Computed values

r²SCAN predicts that NiTi2Zr in Cmcm has an average Bader volume per Zr atom of 17.8 Å³, an average Bader volume per Ti atom of 14.0 Å³ and an average Bader volume per Ni atom of 21.9 Å³.
r2SCAN+rVV10 predicts that melt-quenched amorphous Zr26.4La8.3O65.3 (remark: a learned potential made the glass) has an average Born effective charge of La of 4.31 e, an average Born effective charge of O of -2.59 e and an average Born effective charge of Zr of 5.06 e.
r2SCAN+rVV10 predicts that a PtSb (10-10)/SrSnO3 (001) stack (remark: this method failed a lab check: work of separation) has a work of interfacial separation of 0.77 J m⁻².
r²SCAN predicts that AmK2Te3O12 in R-3m has a ΔEf of -1.6 eV/atom.
r²SCAN gives T′-La2PdO4 in I4/mmm an EFG Vzz (La) of 2.09 ×10²¹ V/m², a lanthanum electric field gradient (EFG) asymmetry parameter of 0.00, a La NQCC (absolute value) of 10.4 MHz and a highest ν_NQR(La) of 2.23 MHz.
r2SCAN with HSE06 band edges predicts that a Mg-on-Ga substitution in strontium gallate in P2_1/c (site 4e at 0.3 0.59 0.89, in the growth that favours it most) (remark: further charges may be stable) has a charge-state 0 formation energy (EF at the VB maximum) of 2.04 eV and a charge-state -1 formation energy (EF at the VB maximum) of 3.52 eV.
r²SCAN gives RaMn2N2 in Pnma a largest atomic magnetic moment of 3.38 Bohr magnetons, a Js of 0.00 T and an E(lowest non-FM order) − E(FM) of -285 meV per magnetic atom.
PET-OMat-S (machine-learned potential) predicts that HfTa2Ge2 in P4/mbm (+1% uniaxial strain along [110]) has an energy relative to the unstrained structure of 1.105 meV per atom and a uniaxial tensile stress (negative in compression) of 2.085 GPa.
r2SCAN with HSE06 band edges gives an As-on-P substitution in 2-manganese tetraphosphide (site 2i at 0.3 0.65 0.42) a number of unpaired electrons per defect of charge 0 of 0.00 and a number of unpaired electrons per defect of charge -1 of 1.
r²SCAN predicts that TaNi5Zn2 in I4/mmm has a real part of the relative permittivity at 633 nm of 5.6 and an imaginary part of the dielectric constant at a wavelength of 633 nm of 47.
PBEsol predicts that Cu3SiTe4 in I-42m has a mean density of states in a window of roughly ±0.2 eV centred on EF of 0.454 states/eV per atom.
r2SCAN+rVV10 with HSE06 band edges gives Ni3Se2 (10-11)/AlNbO4 (001) (remark: this method failed a lab check: a barrier's change between two metals on one substrate) an n-type barrier height of 0.73 eV and a p-type barrier height of 4.38 eV.
r2SCAN+rVV10 gives C17H15N5O2 in P1 a ΔE_hull of 250 meV per atom, an atomization energy per atom of 5.09 eV/atom and a volumetric mass density of 1.51 g/cm^3.
r2SCAN, for the best-conducting or the mean polarisation gives Al2Y2Ge3 in C2/m (remark: above a zero of ε1 at 0.93 eV that is too damped to count) an energy of the lowest-lying plasmon mode for the most conducting or the mean polarization of 15.41 eV.
r2SCAN+rVV10 predicts that a neutral Se vacancy in ordered WSe0.5S1.5 in Pm (Se-rich) has an E_f of 2.8 eV.
r²SCAN gives Bi4Pd15La in P4/mmm an unscreened Drude ħω_p of 3.02 eV, a lowest of the three principal unscreened plasma energies of 1.69 eV, a position of the lowest plasmon resonance of 19.74 eV, a plasmonic quality factor −ε1/ε2 at 633 nm of 0.14, an absorptance averaged over the solar spectrum in the opaque limit of 40 % and a visible light transmittance of a 10 nm film of 17 %.
r²SCAN gives GaAgTeS in Cc a refractive index for light polarized at θ = 44° from z and φ = 180° from x of 2.796, a refractive index for polarisation parallel to the b-axis of 2.850 and a refractive index for light polarized at θ = 46° from z and φ = 0° from x of 2.882.
MS1 predicts that RuAlMo4N2 in P-6m2 has a mean density of states in a window of roughly ±0.2 eV centred on EF of 0.614 states/eV per atom.
LAK gives ordered Ge0.5Sn0.5Te in P4/mmm a mean atomic volume of 32 Å³ per atom.
r2SCAN+rVV10 gives barium hexafluorophosphate in P-4m2 a magnetic moment of 0.0 Bohr magnetons per atom.
r²SCAN predicts that NiRh2Ge in Fmmm has a ΔEf of -0.3 eV/atom.
HSE06 gives tetragonal BiOCl in P4/nmm a calculated direct band gap of 4.28 eV. In experiments on BiOCl (P4/nmm), the smallest direct gap is 3.5 eV (298 K, optical absorption).
LC-ωPBE predicts that chalcopyrite copper aluminum diselenide (+0.75% uniaxial strain along [110]) has a mean atomic volume of 21 Å³ per atom. As measured, unstrained CuAlSe2 (I-42d) has a volume of 21.54 Å³/atom (diffraction).
r2SCAN+rVV10 predicts that a CuAl (10-1)/Y2SiO5 (11-1) stack (remark: this method failed a lab check: work of separation) has a work of interfacial separation of 1.54 J m⁻².